Computed values

DFT (r2SCAN) predicts that Ag$_{2}$InGa$_{2}$ (P6$_{3}$/mmc) has an E$_{form}$ of 0.0 eV per atom. r2SCAN+D3(BJ)-ATM gives aluminum tetraoxycarbide (Al$_{4}$CO$_{4}$) (Cmc2$_{1}$) (+1% uniaxial strain parallel to [010]) a lowest ω$_{opt}$(Γ) (< 0 if imaginary) of 157.0 cm-1, an average high-frequency dielectric constant of 3.136 and a mean long-wavelength refractive index of 1.771. Measurements on unstrained Al4CO4 (orthorhombic) find a refractive index of 1.985 (at 589 nm, least principal value). r2SCAN+U shifted to the HSE06 gap predicts that YMn2PaO8 (C2, No. 5) has a static index of refraction (electronic only) of 2.38, a clamped-ion dielectric permittivity ε(∞) of 5.64, an index of refraction at 589 nm of 2.50, a zero-frequency electronic birefringence Δn(0) of 0.157, a birefringence (λ = 589 nm) of 0.189 and a reciprocal dispersive power of 14. DFT (r2SCAN) predicts that LaZrTiIr$_{2}$ (I$\bar{4}$m2) has a maximum ρλ over the transport axes of 21.1 ×10⁻¹⁶ Ω m². r2SCAN with HSE06 band edges gives substitutional nitrogen on the oxygen site (N$_{O}$) in BaAl$_{4}$O$_{7}$ (Pnma) (8d site (0.19, 0.53, 0.15)) a ZPL (e⁻ capture at q = 0) of 3.59 eV, a lattice relaxation energy for electron capture by the 0 charge state of 1.65 eV, an average phonon energy ⟨ħω⟩ for electron trapping at a defect of charge 0 of 68 meV, a photoluminescence peak energy for radiative recombination of a conduction-band electron with the defect in charge state 0 of 1.94 eV and a luminescence band width at 300 K for capture of an electron by the defect with charge 0 of 0.85 eV. HSE06 + SOC gives a Ge0.21875Si0.78125/Ge0.6875Si0.3125 heterostructure (substrate: Ge0.6875Si0.3125(001)) a conduction band lineup (Ge0.6875Si0.3125 measured from Ge0.21875Si0.78125) of 0.445 eV, a valence band lineup (Ge0.21875Si0.78125 measured from Ge0.6875Si0.3125) of -0.259 eV, a theoretical E$_{g}$(Ge0.21875Si0.78125) of 0.746 eV and a theoretical E$_{g}$(Ge0.6875Si0.3125) of 0.931 eV. PET-MAD-S 1.6 (machine-learned potential) predicts that Cs$_{2}$PdF$_{6}$ (P$\bar{3}$m1) (under 10 GPa) has a V/N of 15 Å³/atom. When Cs2PdF6 (Fm-3m) at ambient pressure is measured, the volume is 20.25 Å³/atom (diffraction). PET-OMat-S (machine-learned potential) predicts that a neutral arsenic-on-aluminum antisite defect (As$_{Al}$) (site 7 of 7) in Al$_{7}$P$_{4}$As$_{2}$Sb (R3m) (56-atom supercell, referenced to the pure elements) has an E$_{f}$ of 2.2 eV.